DFT results

Q: What does DFT (r2SCAN) give for MnRh5Cu2 [I4/mmm]?
A: The E above hull is 59 meV/atom, the E_coh is 4.84 eV per atom, the N(E_F) is 0.99 per eV per atom, the unrenormalized Sommerfeld coefficient γ_0 is 18.72 mJ/(mol K²) and the mass per unit volume is 10.95 g/cm^3.

Q: What does PBEsol+DMFT give for Hf3Ni [P4/mmm]?
A: The Sommerfeld coefficient γ is 8.588 mJ/(mol K²).

Task: estimate the r2SCAN+rVV10 result for W3MoSe4S4 [P3m1].
Answer: phonon contribution to the entropy (T = 50 K) 23 J/(mol K), phonon contribution to the entropy (T = 100 K) 84 J/(mol K), phonon contribution to the entropy (T = 200 K) 211 J/(mol K), phonon contribution to the entropy (T = 298 K) 311 J/(mol K), phonon contribution to the entropy (T = 600 K) 506 J/(mol K) and phonon contribution to the entropy (T = 1000 K) 656 J/(mol K)

Q: What does DFT (r2SCAN) give for Sc₃MgC [Pm3̄m]?
A: The phonon contribution to the entropy (T = 50 K) is 5.5 J/(mol K), the phonon contribution to the entropy (T = 100 K) is 29.0 J/(mol K), the phonon contribution to the entropy (T = 200 K) is 82.5 J/(mol K), the phonon contribution to the entropy (T = 298 K) is 124.0 J/(mol K), the phonon contribution to the entropy (T = 600 K) is 205.0 J/(mol K) and the phonon contribution to the entropy (T = 1000 K) is 267.5 J/(mol K).

Q: What does DFT (r2SCAN) give for RhPd₂Zn₃Ga₃ [P6̄2m]?
A: The E above hull is 88 meV/atom, the E_coh is 3.37 eV per atom, the N(E_F) is 0.44 per eV per atom, the unrenormalized Sommerfeld coefficient γ_0 is 9.27 mJ/(mol K²) and the mass per unit volume is 9.07 g/cm^3.

Task: estimate the DFT (r2SCAN) result for SrGaF5 [C2/c].
Answer: C_V at 50 K 35.7 J/(mol K), C_V at 100 K 79.1 J/(mol K), C_V at 200 K 128.1 J/(mol K), C_V at 298 K 149.1 J/(mol K), C_V at 600 K 167.3 J/(mol K) and C_V at 1000 K 171.5 J/(mol K)

Q: What does DFT (r2SCAN) give for Y6Cu8P8O3 [C222]?
A: The E above hull is 69 meV/atom, the E_coh is 5.03 eV per atom, the N(E_F) is 0.17 per eV per atom, the unrenormalized Sommerfeld coefficient γ_0 is 10.2 mJ/(mol K²) and the mass per unit volume is 5.75 g/cm^3.

Task: estimate the DFT (r2SCAN) result for NdNi₂Ge₂ [I4/mmm].
Answer: C_V at 50 K 39.5 J/(mol K), C_V at 100 K 82.5 J/(mol K), C_V at 200 K 110.5 J/(mol K), C_V at 298 K 118.0 J/(mol K), C_V at 600 K 123.0 J/(mol K) and C_V at 1000 K 124.0 J/(mol K)

Task: estimate the r2SCAN+rVV10, harmonic, at constant volume result for zinc-blende InP [F-43m].
Answer: isochoric heat capacity at 298 K from r2SCAN harmonic lattice dynamics 45.0 J/(mol K)
As measured, it has a heat capacity of 45.4 J/(mol K) (298 K).

Task: estimate the DFT (r2SCAN) result for zirconium-copper-nickel-niobium-titanium metallic glass (30 at.% Zr, 20 at.% Cu, 20 at.% Ni, 15 at.% Nb and 15 at.% Ti) (remark: a learned potential made the glass).
Answer: N(E_F) 0.89 per eV per atom and bare electronic specific heat coefficient 2.5 ×10⁻⁴ k_B/K per atom

Task: estimate the PBEsol+DMFT result for Zr₄Nb₂Fe₃Zn₃ [C2/m].
Answer: Sommerfeld coefficient γ 62.47 mJ/(mol K²)

Task: estimate the DFT (r2SCAN) result for VW3Cr4 [P4/mmm].
Answer: E above hull 143 meV/atom, E_coh 5.22 eV per atom, N(E_F) 0.33 per eV per atom, unrenormalized Sommerfeld coefficient γ_0 6.16 mJ/(mol K²), mass per unit volume 12.52 g/cm^3 and formation energy E_f calculated with spin–orbit coupling (SOC) 0.104 eV per atom

Task: estimate the PBEsol+DMFT result for Mn₃Ni [I4/mmm].
Answer: Sommerfeld coefficient γ 27.420 mJ/(mol K²)

Task: estimate the DFT (r2SCAN) result for Na₂SiO₃ [Cmc2₁].
Answer: phonon contribution to the entropy (T = 50 K) 5.4 J/(mol K), phonon contribution to the entropy (T = 100 K) 25.2 J/(mol K), phonon contribution to the entropy (T = 200 K) 72.0 J/(mol K), phonon contribution to the entropy (T = 298 K) 111.6 J/(mol K), phonon contribution to the entropy (T = 600 K) 197.4 J/(mol K) and phonon contribution to the entropy (T = 1000 K) 268.8 J/(mol K)
Measurements on it find a standard entropy of 113.8 J/(mol K) (298 K, experimental standard entropy).

Task: estimate the DFT (r2SCAN) result for Mn3Ga4 [C2/m].
Answer: E above hull 58 meV/atom, E_coh 3.16 eV per atom, N(E_F) 0.48 per eV per atom, unrenormalized Sommerfeld coefficient γ_0 7.98 mJ/(mol K²) and mass per unit volume 6.95 g/cm^3

Q: What does DFT (r2SCAN) give for Y₂PdSi₃ [Fmmm]?
A: The E above hull is 0.0 meV/atom, the E_coh is 5.36 eV per atom, the N(E_F) is 0.45 per eV per atom, the unrenormalized Sommerfeld coefficient γ_0 is 6.30 mJ/(mol K²) and the mass per unit volume is 5.24 g/cm^3.

Task: estimate the DFT (r2SCAN) result for LaIrSn [P6̄2m].
Answer: E above hull 0.0 meV/atom, E_coh 5.66 eV per atom, N(E_F) 0.70 per eV per atom, unrenormalized Sommerfeld coefficient γ_0 4.98 mJ/(mol K²), mass per unit volume 10.8 g/cm^3 and formation energy E_f calculated with spin–orbit coupling (SOC) -0.870 eV per atom

Q: What does PBEsol+DMFT give for CoAuSn₄ [P4/mmm]?
A: The Sommerfeld coefficient γ is 7.656 mJ/(mol K²).

Q: What does DFT (r2SCAN) give for WCo₇ [P6̄m2]?
A: The C_V at 50 K is 34.4 J/(mol K), the C_V at 100 K is 108.8 J/(mol K), the C_V at 200 K is 168.0 J/(mol K), the C_V at 298 K is 184.8 J/(mol K), the C_V at 600 K is 196.0 J/(mol K) and the C_V at 1000 K is 198.4 J/(mol K).

Task: estimate the PBEsol+DMFT result for TaNb₂W₆Al₃ [Immm].
Answer: Sommerfeld coefficient γ 27.00 mJ/(mol K²)

Task: estimate the DFT (r2SCAN) result for ZrNi₄Pt [F4̄3m].
Answer: E above hull 0.0 meV/atom, E_coh 5.50 eV per atom, N(E_F) 0.66 per eV per atom, unrenormalized Sommerfeld coefficient γ_0 9.24 mJ/(mol K²), mass per unit volume 11.34 g/cm^3 and formation energy E_f calculated with spin–orbit coupling (SOC) -0.501 eV per atom

Q: What does r2SCAN+rVV10 give for NpOCl₄ [I4/m]?
A: The phonon contribution to the entropy (T = 50 K) is 36.0 J/(mol K), the phonon contribution to the entropy (T = 100 K) is 86.4 J/(mol K), the phonon contribution to the entropy (T = 200 K) is 162.0 J/(mol K), the phonon contribution to the entropy (T = 298 K) is 214.8 J/(mol K), the phonon contribution to the entropy (T = 600 K) is 313.8 J/(mol K) and the phonon contribution to the entropy (T = 1000 K) is 389.4 J/(mol K).

Task: estimate the r2SCAN+rVV10 result for a-Hf₂₀.₃Al₁₈O₄₉.₃N₁₂.₃ (remark: a learned potential made the glass).
Answer: vibrational entropy S_vib at 300 K 2.07 k_B per atom and ZPE 77.7 meV/atom

Q: What does DFT (r2SCAN) give for Mg₂Cu₅Zn₅ [Pmmm]?
A: The E above hull is 59 meV/atom, the E_coh is 2.62 eV per atom, the N(E_F) is 0.34 per eV per atom, the unrenormalized Sommerfeld coefficient γ_0 is 9.5 mJ/(mol K²) and the mass per unit volume is 6.61 g/cm^3.

Q: What does r2SCAN, quasi-harmonic to first order, at constant pressure, with the electrons' part, if any give for wurtzite BeTe?
A: The constant-pressure heat capacity C_p at 300 K computed with the r2SCAN functional is 42.0 J/(mol K).

Task: estimate the r2SCAN+rVV10 result for BaCuSb [P6₃/mmc].
Answer: C_V at 50 K 38.1 J/(mol K), C_V at 100 K 61.2 J/(mol K), C_V at 200 K 71.1 J/(mol K), C_V at 298 K 72.9 J/(mol K), C_V at 600 K 74.4 J/(mol K) and C_V at 1000 K 74.7 J/(mol K)

Q: What does DFT (r2SCAN) give for ScTi2N [Cmmm]?
A: The E above hull is 77 meV/atom, the E_coh is 5.57 eV per atom, the N(E_F) is 0.88 per eV per atom, the unrenormalized Sommerfeld coefficient γ_0 is 8.24 mJ/(mol K²) and the mass per unit volume is 4.25 g/cm^3.

Q: What does PBEsol+DMFT give for La₂Pd₂O₃N [Fmmm] (same cell size and shape as La₂Ni₂O₃N)?
A: The Sommerfeld coefficient γ is 3.824 mJ/(mol K²).

Task: estimate the DFT (r2SCAN) result for BaMg₂F₆ [P4/mmm].
Answer: phonon contribution to the entropy (T = 50 K) 14.4 J/(mol K), phonon contribution to the entropy (T = 100 K) 55.8 J/(mol K), phonon contribution to the entropy (T = 200 K) 144.9 J/(mol K), phonon contribution to the entropy (T = 298 K) 216.0 J/(mol K), phonon contribution to the entropy (T = 600 K) 360.0 J/(mol K) and phonon contribution to the entropy (T = 1000 K) 471.6 J/(mol K)

Q: What does DFT (r2SCAN) give for SrIr₃Ge₇ [R3̄c]?
A: The E above hull is 5 meV/atom, the E_coh is 4.98 eV per atom, the N(E_F) is 0.29 per eV per atom, the unrenormalized Sommerfeld coefficient γ_0 is 7.4 mJ/(mol K²), the mass per unit volume is 10.25 g/cm^3 and the formation energy E_f calculated with spin–orbit coupling (SOC) is -0.392 eV per atom.

Q: What does DFT (r2SCAN) give for CuAu₄Sn [Pmmm]?
A: The E above hull is 89 meV/atom, the E_coh is 3.45 eV per atom, the N(E_F) is 0.28 per eV per atom, the unrenormalized Sommerfeld coefficient γ_0 is 3.90 mJ/(mol K²), the mass per unit volume is 15.01 g/cm^3 and the formation energy E_f calculated with spin–orbit coupling (SOC) is 0.029 eV per atom.

Task: estimate the DFT (r2SCAN) result for RhIrPt₆ [P4/mmm].
Answer: E above hull 51 meV/atom, E_coh 5.79 eV per atom, N(E_F) 1.60 per eV per atom, unrenormalized Sommerfeld coefficient γ_0 30.24 mJ/(mol K²), mass per unit volume 20.34 g/cm^3 and formation energy E_f calculated with spin–orbit coupling (SOC) 0.034 eV per atom